Simulation summary

formula	space group	system	theory	remark	result	experiment
thallium telluride Tl2Te3	C2/c	free holes	HSE06 with spin–orbit coupling	-	maximum S²σ/τ at 300 K 17 ×10¹⁰ W/(m K² s); maximum S²σ/τ at 600 K 34 ×10¹⁰ W/(m K² s); maximum S²σ/τ at 900 K 45 ×10¹⁰ W/(m K² s)	-
C13H11N	P2_1	-	r2SCAN with spin–orbit coupling	-	bandgap (r2SCAN, SOC included) 3.16 eV	-
silver chromium bromide Ag2CrBr6	R-3	two-dimensional (2D) nanosheet, layer count 2	rev-vdW-DF2	-	average DOS within approximately ±0.2 eV of the Fermi level 0.931 states/eV per atom; spin polarization near EF 37.81 %; largest local magnetic moment (spin contribution) 2.828 μB	-
InPS4	I-4	As on S's site	r2SCAN with HSE06 band edges	-	no. of unpaired e⁻ (charge +1) 0.00; no. of unpaired e⁻ (charge 0) 1; no. of unpaired e⁻ (charge -1) 0.00	-
lithium plutonium arsenide LiPuAs2	Pm	-	r2SCAN	-	average QTAIM charge of Li 0.85 e; average QTAIM charge of Pu 1.51 e; average QTAIM charge of As -1.18 e	-
C13H16N4O7	P-1	-	r2SCAN+rVV10	-	C 2p PDOS per atom integrated over occupied states 2.5; occupied C 2p band center relative to the valence band maximum -5.36 eV; H 1s PDOS per atom integrated over occupied states 0.6; occupied H 1s band center relative to the valence band maximum -6.08 eV; O 2p PDOS per atom integrated over occupied states 4.6; occupied O 2p band center relative to the valence band maximum -3.72 eV	-
LaGaOS2	Pbcm	V_La center	DD-RSH-CAM	-	(3−/−) level relative to the valence band maximum 1.40 eV; (3−/−) level's depth below the conduction band minimum 2.02 eV	-
Pd-Au-In compound Pd12AuIn3	P4/mmm	Zn_In center (site 2 of 2), 1/6 substitution	BEEF-vdW	-	average DOS within approximately ±0.4 eV of the Fermi level 0.873 states/eV per atom	-
ilesite (MnSO4·4H2O)	-	-	r2SCAN+U+rVV10	-	effective mass of electrons 0.51 m0	-
CdInPS	R3m	-	r2SCAN+rVV10	-	heat capacity per unit mass at 300 K 0.315 J g⁻¹ K⁻¹	-
SnGeSi6	P-42m	-2.4% biaxial strain in the (001) plane	PBEsol	without LO-TO splitting	top zone-centre optical mode 481 cm-1	-
CuGe2As3	Cc	-	r2SCAN	-	unscreened plasma frequency 0.82 eV; rms Fermi velocity ⟨v_F²⟩^(1/2) 4.46 ×10⁵ m/s; bulk resistivity × electron mean free path 349 ×10⁻¹⁶ Ω m²; plasma frequency along the direction where it is lowest 0.62 eV; largest principal plasma frequency 1.08 eV; ρ0λ along the best axis 208 ×10⁻¹⁶ Ω m²	-
C2PCl9	R-3m	-	r2SCAN with spin–orbit coupling	-	SOC-induced valence-band spin splitting 0.00 meV; valence-band spin-splitting strength αv 0.00 eV Å; magnitude of the conduction-band spin splitting 0.00 meV; conduction-band spin-splitting coefficient α 0.00 eV Å	-
C2H8N8O6	P-1	-	r2SCAN with spin–orbit coupling	-	SOC-induced valence-band spin splitting 0.00 meV; valence-band spin-splitting strength αv 0.00 eV Å; magnitude of the conduction-band spin splitting 0.00 meV; conduction-band spin-splitting coefficient α 0.00 eV Å	-
thallium osmium fluoride TlOsF6	R-3m	-	r2SCAN	-	Os–F nearest-neighbor distance 1.89 Å; Tl–F nearest-neighbor distance 3.12 Å	-
Sc-Mg-In compound Sc2MgIn3	Cmmm	-	r2SCAN	-	Mg quadrupolar coupling constant CQ (absolute value) 5.03 MHz; highest zero-field quadrupole resonance frequency of the Mg nuclei 1.37 MHz	-
B19 MoRh	Pmma	-	r2SCAN	-	σ_abs/V for a small spherical nanoparticle in water at λ = 400–700 nm 6.8 μm²/μm³; σ_abs/V for a small spherical nanoparticle in water at λ = 700–1350 nm 3.9 μm²/μm³	-
low quartz (SiO2)	-	B_Si–H_i complex	HSE06	-	E_bind for Fermi level at the valence band maximum (positive = bound) 0.23 eV; E_bind for Fermi level in the middle of the gap (positive = bound) 2.28 eV; E_bind for neutral defects (positive = bound) 5.96 eV	-
CoPtO2	R-3m	-	r2SCAN+U	-	stiffness matrix element C11 397 GPa; stiffness matrix element C12 158 GPa; stiffness matrix element C13 150 GPa; stiffness matrix element C33 716 GPa; stiffness matrix element C44 84.7 GPa; stiffness matrix element C14 -8.4 GPa	-
DyFe2SiC	Cmcm	-	r2SCAN	-	ρ_calc 7.73 g/cc; E_compound − E_competing phases -17 meV atom⁻¹; DOS at the Fermi level 0.35 per eV per atom	-
smithite (AgAsS2)	C2/c	-	r2SCAN+rVV10	-	magnetization M 0.00 μB/atom	-
Fe14AlSi	P4/mmm	-	r2SCAN	-	Fe 3d PDOS per atom integrated over occupied states 6.8; EF-referenced center of mass of the occupied Fe 3d partial DOS -2.49 eV; Al 3p PDOS per atom integrated over occupied states 2.8; EF-referenced center of mass of the occupied Al 3p partial DOS -3.77 eV; Si 3p PDOS per atom integrated over occupied states 3.3; EF-referenced center of mass of the occupied Si 3p partial DOS -4.50 eV	-
tetradymite-type Bi2TeSe2	-	-	HSE06	-	calculated band gap 1.20 eV	Bi2TeSe2 (alloy, R-3m): band gap = 0.25 eV (ARPES at 10-80 K)
MnSi	P21/c	-	r2SCAN	the magnetic order is undecided	magnetization M 0.96 μB/atom	MnSi (P213): saturation moment per atom = 0.2 μB (below Curie temperature)